DFT results

According to r²SCAN, Eu4IrPt3 (Pmm2) has a density of 12.03 g/cm³, an energy above competing phases of 78 meV/atom, a cohesive energy of 4.96 eV/atom and a states at Fermi level of 1.47 per eV per atom.
At the r²SCAN level, NaOH (I4₁md) shows a density of 2.35 g/cm³, an energy above competing phases of 53 meV/atom and a cohesive energy of 3.47 eV/atom. Measurements on NaOH (Cmcm) find a density of 2.03 g/cm³ and a cohesive energy of 999.75 kJ/mol (298 K).
According to r²SCAN, CdZrF₆ (Fm-3m) has a density of 3.48 g/cm³, an energy above competing phases of 29 meV/atom and a cohesive energy of 4.94 eV/atom.
At the GGA-PBE level, Li7AlSi2 (P21/m) shows a density of 1.47 g/cm³, an energy above competing phases of -3 meV/atom, a cohesive energy of 2.63 eV/atom and a states at Fermi level of 0.18 per eV per atom.
At the r²SCAN+U+rVV10 level, CsMnCl3 (R-3m) shows a density of 3.55 g/cm³ and an energy above competing phases of -23 meV/atom. Experiment gives it a density of 3.49 g/cm³ (CsMnCl3 I (rhombohedral, 9-layer), X-ray density).
At the GGA-PBE level, WMoReC3 (R3) shows a density of 13.48 g/cm³, an energy above competing phases of 26 meV/atom, a cohesive energy of 7.76 eV/atom and a states at Fermi level of 0.24 per eV per atom.
At the r²SCAN level, Sr2TiReO6 (Fm-3m) shows a density of 6.86 g/cm³, an energy above competing phases of 18 meV/atom and a cohesive energy of 6.18 eV/atom.
At the r²SCAN+rVV10 level, LiNb₂O₄Br₃ (Cmm2) shows a density of 4.49 g/cm³ and a cohesive energy of 5.32 eV/atom.
At the GGA-PBEsol level, LaAlGeH (P4/nmm) shows a density of 5.74 g/cm³ and a states at Fermi level of 0.35 per eV per atom.
At the r²SCAN+rVV10 level, Lu₂TeI₂ (P-3m1) shows a density of 7.57 g/cm³, a cohesive energy of 4.20 eV/atom and a states at Fermi level of 0.395 per eV per atom.
According to r²SCAN+U, Li2FeF5 (C2/c) has a density of 3.27 g/cm³ and an energy above competing phases of -2 meV/atom.
At the rVV10 level, BeTe₂ (P-42₁m) shows a density of 5.06 g/cm³.
According to r²SCAN, KNaAu₂H₆ (Cmme) has a density of 5.88 g/cm³, an energy above competing phases of 37 meV/atom and a cohesive energy of 2.46 eV/atom.
At the GGA-PBEsol level, Ba₂CuO₃ (Immm) shows a density of 6.35 g/cm³ and a states at Fermi level of 0.23 per eV per atom.
At the r²SCAN+rVV10 level, rock-salt ZrC (Fm-3m) shows a density of 6.59 g/cm³, an energy above competing phases of -70 meV/atom, a cohesive energy of 7.88 eV/atom and a states at Fermi level of 0.13 per eV per atom. When it is measured, the density is 6.73 g/cm³ (cubic, 293 K) and the cohesive energy is 7.86 eV per atom (NaCl-type).
At the r²SCAN level, Mn3CoAs2 (P4/nmm) shows a density of 7.02 g/cm³, a cohesive energy of 3.71 eV/atom and a states at Fermi level of 0.43 per eV per atom.
According to r²SCAN+rVV10, Cs2LiNbS4 (Fddd) has a density of 3.25 g/cm³ and a cohesive energy of 4.26 eV/atom.
According to r²SCAN+rVV10, K₃TaSe₄ (I-43m) has a density of 4.07 g/cm³ and a cohesive energy of 4.04 eV/atom.
At the GGA-PBEsol level, marcasite FeS₂ shows a density of 5.103 g/cm³, a mean distance to the nearest neighbour of 2.195 Å, a lattice constant a of 4.371 Å, a lattice constant b of 5.338 Å, a lattice constant c of 3.347 Å and a mean distance from S to its 4 nearest neighbours of 2.216 Å. When it is measured, the density is 4.87 g/cm³ (orthorhombic) and a = 4.445, b = 5.425, c = 3.386 Å (diffraction, on the paper's own axes).
According to r²SCAN, scheelite-type NaLaMo₂O₈ (I-4) has a density of 4.83 g/cm³, an energy above competing phases of -35 meV/atom and a cohesive energy of 5.88 eV/atom. Experiment gives NaLaMo2O8 (scheelite, I41/a) a density of 4.79 g/cm³ (single crystal).
According to r²SCAN, CsPb₅F₁₁ (Cm) has a density of 6.92 g/cm³, an energy above competing phases of 30 meV/atom and a cohesive energy of 4.01 eV/atom.
According to r²SCAN, Rb₄(TeO₃)Te (P3m1) has a density of 4.07 g/cm³, an energy above competing phases of -10 meV/atom and a cohesive energy of 3.27 eV/atom.
According to r²SCAN, CdNpF₆ (P2₁/m) has a density of 7.67 g/cm³, an energy above competing phases of -3 meV/atom and a cohesive energy of 4.78 eV/atom.
At the r²SCAN level, Rb₂MnBr₆ (Fm-3m) shows a density of 4.10 g/cm³, an energy above competing phases of -33 meV/atom and a cohesive energy of 2.80 eV/atom.